{"formula": "Ba1 Br4 Zn1", "sg": "No. 60", "xc": "a hybrid's calculation of manganese's light (HSE06 ΔSCF on r2SCAN+U's structure, scaled to measurement)", "luminescence energy of divalent manganese [eV]": 2.05}